Calculated properties

Compound; Space group; System; experimental value; Theory; Result
PbSb2O6 (lead metaantimonate); P-31m; at 7.5 GPa; PbSb2O6 (P-31m): optical gap = 3.54 eV (taking the edge as indirect, at an unstated temperature, by diffuse reflectance, on a powder); WC; computed band gap E_g 1.81 eV
DyPtGe; Pnma; -; -; DFT (r2SCAN); "mean Bader charge on dysprosium atoms 1.68 e; mean Bader charge on platinum atoms -1.48 e; mean Bader charge on germanium atoms -0.20 e"